Compound & Symmetry & Case & Theory & Result & measured \\
\hline
L12 PdCu3 & - & - & PET-OMAD-S (machine-learned potential) & polycrystalline shear modulus in the Voigt-Reuss-Hill approximation 55.69 GPa; polycrystalline Young's modulus (Hill) 150.2 GPa; elastic modulus C11 203.0 GPa; elastic modulus C12 145.9 GPa; elastic modulus C44 86.85 GPa; ω_max(Γ) of the simulation cell 257.7 cm-1 & - \\
Ag2MnTeO6 & P-31c & - & PBE & cell volume per atom 13.2 Å3/atom & - \\
CdZnSSe & P3m1 & under biaxial strain of +1% in the (0001) plane & PBEsol+U & cell volume per atom 23.6 Å3/atom & - \\
RbGa25Ge23Te24 & R3 & - & r2SCAN+rVV10 & D_calc 4.88 g cm⁻³; E_hull (compound itself excluded from the hull) 20 meV per atom; E_coh 3.43 eV/atom & - \\
Li3Ge & Fm-3m & - & r2SCAN, harmonic & softest optical mode frequency at the Γ point (r2SCAN, negative for an unstable mode) 220 cm-1; ω_max(Γ) (r2SCAN, no LO-TO splitting) 398 cm-1; lowest wavenumber of the cell-doubling phonons calculated with r2SCAN (negative if imaginary) 86 cm-1; r²SCAN minimum phonon frequency (negative if imaginary, otherwise set to 0) 0 cm-1; maximum phonon frequency (r2SCAN) 433 cm-1; average phonon frequency ⟨ω⟩ calculated with r2SCAN 263 cm-1 & - \\
Y2Fe2Co15 & R-3m & - & r2SCAN & maximum atomic magnetic moment μ_max 2.92 Bohr magnetons; Js 1.47 T; absolute spin polarisation at the Fermi level 54 %; E(lowest non-FM order) − E(FM) 137 meV per magnetic atom & - \\
beta-cristobalite silica & I-42d & - & GLLB-SC & calculated min. direct gap 10.34 eV & SiO2 (P42/mnm): optical gap 8.75 eV (single crystal, 290 K, optical absorption threshold) \\
Y2Th5O13 & P1 & compare: mixture & RPBE against the same mixture & RPBE reaction energy for formation from the competing phases 46 meV per atom & - \\
NaNi3O6 & C2/m & - & r2SCAN+U & D_calc 4.27 g cm⁻³; E_hull (compound itself excluded from the hull) 28 meV per atom & - \\
VO(AsO4) & P1 & - & r2SCAN & total magnetic moment per atom 0.00 μB/atom & - \\
BeZnS2 & P-4m2 & - & PBEsol & elastic modulus C13 68.06 GPa; elastic modulus C33 133.9 GPa; elastic modulus C44 61.08 GPa; VRH Poisson's ratio 0.275; vL (polycrystal) 6.576 km/s; transverse wave speed cT in a polycrystalline solid 3.662 km/s & - \\
TaW2CN2 & P-6m2 & - & r2SCAN & cell volume per atom 10.4 Å3/atom & - \\
zinc-blende indium phosphide & F-43m & +1.5% equibiaxial strain in (001), other strain components zero & HSE06@PBE & calculated band gap Eg 1.09 eV & unstrained InP (cubic (-43m), F-43m): band gap 1.35 eV \\
SrAg2Br4 & I422 & - & TASK & calculated min. direct gap minus Eg (TASK mGGA) 0.30 eV & - \\
Tl2MgI2Cl2 & I4/mmm & - & r2SCAN+rVV10 & total magnetic moment per atom 0.00 μB/atom & - \\
Cd2OS & Pmn2_1 & - & HSE06 & total magnetic moment per atom 0.00 μB/atom & - \\
yttrium oxybromide (YOBr) & P4/nmm & - & r2SCAN & ion-clamped dielectric constant (r²SCAN) 3.95 & - \\
Nb3In & P4/mmm & - & r2SCAN & formation energy -0.09 eV/atom & - \\
LaCuBiAs & P4/nmm & - & PBEsol & D_calc 8.76 g cm⁻³; D(EF) 0.26 per eV per atom & - \\
Sr2Ca2Hg & I4/mmm & - & r2SCAN & transparency bandwidth above the lowest plasmon energy 0.00 eV; width of the energy window where the principal components of Re ε differ in sign 0.00 eV; C* value in CIELAB colour space 13; lightness index L* 86; colour coordinate a* 2; b* component in CIE L*a*b* color space 13 & - \\
magnesium telluride (MgTe) & P4/nmm & - & HSE06+D3 & calculated band gap Eg 1.82 eV & MgTe (zincblende, F-43m): band gap 3.4 eV (direct, low temperature) \\
NaLiGeO3 & Pc & - & r2SCAN & cell volume per atom 12.2 Å3/atom & - \\
Sc2GaAlS6 & R3 & - & PBE & D_calc 3.181 g cm⁻³; average nearest-neighbor distance 2.460 angstrom; a-axis length 6.327 angstrom; c 17.12 angstrom; mean separation ⟨d⟩ between scandium and its 6 closest neighbors 2.582 angstrom & - \\
LiSb2As & P4/mmm & - & r2SCAN+rVV10, for the best-conducting or the mean polarisation & first plasmon energy Ep (best-conducting or mean polarisation) 4.94 eV & - \\